Calculated properties

Task: estimate the r2SCAN+rVV10 result for La3RuAs5 (Cmce) (no spin).
Answer: volume 25.0 Å³/atom

Q: What does r²SCAN give for Rh4Ba3Si16 (I4/mmm)?
A: The volume is 18.6 Å³/atom.

Task: estimate the HSE06+D3 result for titanium oxybromide (Pmmn).
Answer: volume 18.1 Å³/atom
Experiment gives TiOBr (Pmmn) a volume of 18.77 Å³/atom (diffraction).

Task: estimate the r2SCAN+rVV10 result for C13H15ClO (P-1).
Answer: volume 9.1 Å³/atom